Q: What does r2SCAN give for Zr6Si2P (No. 189)?
A: The bulk modulus is 137 GPa.

Q: What does r2SCAN+U shifted to the HSE06 gap give for V2O3F3 (No. 1)?
A: The computed onset above band gap is 0.15 eV, the onset of direct absorption at 10 per μm is 2.94 eV, the direct absorption at 589 nm is 0.00 per μm and the efficiency of an ideal solar cell 0.5 μm thick by direct absorption is 11.1 %.

Q: What does r2SCAN give for the yttrium copper sulfide YCuS2 (No. 19)?
A: The strongest Raman line is 281 cm-1, the strongest Raman line percent of area is 17, the strongest Raman line efficiency is 860 ×10⁻⁹ per cm per sr, the total Raman efficiency is 5100 ×10⁻⁹ per cm per sr and the mean electronic permittivity is 7.80.

Q: What does r2SCAN+rVV10 give for C29H35NO6 (No. 1)?
A: The electrons per atom (filled shells, C 2p) is 2.8, the band centre from the valence band top (filled shells, C 2p) is -4.83 eV, the electrons per atom (filled shells, H 1s) is 0.7, the band centre from the valence band top (filled shells, H 1s) is -5.17 eV, the electrons per atom (filled shells, O 2p) is 4.4 and the band centre from the valence band top (filled shells, O 2p) is -4.10 eV.

Task: estimate the r2SCAN result for the cobalt nickel indium carbide CoNi2InC (No. 123).
Answer: mean Bader charge (Co) 0.29 e, mean Bader charge (Ni) 0.16 e, mean Bader charge (In) 0.53 e and mean Bader charge (C) -1.14 e

Task: estimate the r2SCAN result for CaPdSb (P-6m2).
Answer: wavelength (dip in reflectance) 730 nm and reflectance (dip in reflectance) 14 %

Q: What does HSE06 + spin-orbit coupling give for the MgSe1−xTex (x = 0.1875)/GaSb interface on a (110) GaSb substrate (remark: this method failed a lab check: barrier for electrons)?
A: The electron barrier from the first layer into the second is -0.231 eV.

Q: What does r2SCAN+rVV10 give for GeNbTe4 (No. 36)?
A: The states at the Fermi level is 0.51 per eV per atom.

Q: What does PBEsol give for Ca2Ni3As (R-3m)?
A: The volume is 15.5 Å³ per atom.

Q: What does r2SCAN give for PaIr3 (Pm-3m)?
A: The elastic constant (C11) is 444 GPa, the elastic constant (C12) is 191 GPa and the elastic constant (C44) is 147 GPa.

Task: estimate the r2SCAN result for SrS2O7 (No. 2).
Answer: bulk over shear modulus 2.03, longitudinal sound speed 3.10 km/s, transverse sound speed 1.69 km/s, mean sound speed 1.88 km/s, Debye temperature 210 K and minimum lattice thermal conductivity 0.51 W/(m K)

Q: What does r2SCAN give for the nickel aluminum boride Ni6Al2B (No. 225)?
A: The elastic constant (C11) is 292 GPa, the elastic constant (C12) is 161 GPa and the elastic constant (C44) is 65.9 GPa.

Q: What does r2SCAN with HSE06 band edges give for a substitutional strontium impurity at the silver site (SrAg) in Ag3NSeO3 (No. 161) (in equilibrium with the competing phases the host would decompose into)?
A: The formation energy with Fermi level at valence band top (charge +1) is 0.60 eV and the formation energy with Fermi level at valence band top (charge 0) is 2.38 eV.

Task: estimate the r2SCAN result for BaCrCoP2 (I-4m2).
Answer: log moment slope with log volume 2.11 and hydrostatic bulk modulus 64.6 GPa

Task: estimate the r2SCAN result for zinc-blende BP (F-43m) (-2% biaxial strain in the (110) plane).
Answer: energy relative to the unstrained cell 13.93 meV/atom and mean in-plane stress, positive in tension -9.717 GPa

Task: estimate the r2SCAN+U+rVV10 result for Rb2Mn3Br8 (R-3m).
Answer: energy of formation -1.46 eV per atom

Q: What does r2SCAN+rVV10 give for MnPSe3 (No. 148) (remark: without LO-TO splitting)?
A: The top optical phonon is 484 cm⁻¹.
When MnPSe3 (R-3) is measured, the highest zone-centre phonon is 506.3 cm⁻¹ (single crystal, 3.5 K, Raman scattering).

Q: What does r2SCAN give for the rhodium iridium oxide RhIrO4 (No. 65)?
A: The states at the Fermi level per eV per atom of its element (Rh 4d) is 0.50, the states at the Fermi level per eV per atom of its element (Ir 5d) is 0.76 and the states at the Fermi level per eV per atom of its element (O 2p) is 0.27.

Task: estimate the r2SCAN result for Be5Au/Ga2AsSb(001).
Answer: interface energy 0.78 J/m²

Task: estimate the HSE06 + spin-orbit coupling result for C9H9Br2CuN2 (No. 12) (remark: The electrons are so heavy that they may hop rather than move in bands, which the calculation assumes).
Answer: undoped Seebeck coefficient (best conducting, 600 K) -763 μV/K and undoped Seebeck coefficient (best conducting, 900 K) -520 μV/K

Q: What does r2SCAN + spin-orbit coupling give for Co8Al (I4/mmm)?
A: The spin magnetisation is 1.61 T.

Q: What does r2SCAN+U give for the strontium iron niobium oxide Sr3Fe2NbO9 (No. 164)?
A: The interband ε2 (3 eV) is 2.6 and the interband ε2 (5 eV) is 2.8.

Task: estimate the r2SCAN+U result for MoFeSbO6 (No. 102).
Answer: electron mass (in the ab plane) 4.4 m_e and electron mass (along c) 45 m_e

Task: estimate the r2SCAN result for VNi3/GaN(0001).
Answer: interface energy 1.58 J/m²

Q: What does PBEsol give for NbV3Au2 (P-1)?
A: The density of states within about 0.4 eV of the Fermi level is 0.981 states/eV per atom, the shear modulus (Hill average) is 58.67 GPa, the Young's modulus (Hill average) is 159.5 GPa, the highest zone-centre vibration of the computed cell is 285.0 cm⁻¹, the Poisson's ratio (Hill average) is 0.359 and the longitudinal speed of sound in a polycrystal is 4.779 km/s.

Task: estimate the r2SCAN result for Zr2PtCu intermetallic (No. 11).
Answer: energy of formation -0.69 eV per atom

Task: estimate the r2SCAN result for CoNi8 intermetallic (No. 139).
Answer: mean Bader basin volume (Co) 10.2 Å³ and mean Bader basin volume (Ni) 10.6 Å³

Q: What does r2SCAN+D4 give for the thorium telluride ThTe2 (No. 164)?
A: The volume is 40.7 Å³ per atom.

Task: estimate the r2SCAN+rVV10 result for Ag5Br4F2 (No. 12).
Answer: absorption of a small sphere in water (400 to 700 nm) 3.5 μm²/μm³ and absorption of a small sphere in water (700 to 1350 nm) 12 μm²/μm³

Task: estimate the HSE06 result for the ytterbium tungsten oxide Yb2WO6 (No. 13).
Answer: computed least direct gap 4.47 eV

Q: What does HSE06 give for Sr6Sb3As (No. 14)?
A: The computed band gap is 1.37 eV.

Q: What does r2SCAN give for MgCu2Si2 (I4/mmm)?
A: The plasma frequency is 6.48 eV, the rms Fermi velocity is 8.74 ×10⁵ m/s, the resistivity times mean free path is 10.9 ×10⁻¹⁶ Ω m², the lowest plasma frequency is 6.33 eV, the highest plasma frequency is 6.75 eV and the resistivity times mean free path along best axis is 9.91 ×10⁻¹⁶ Ω m².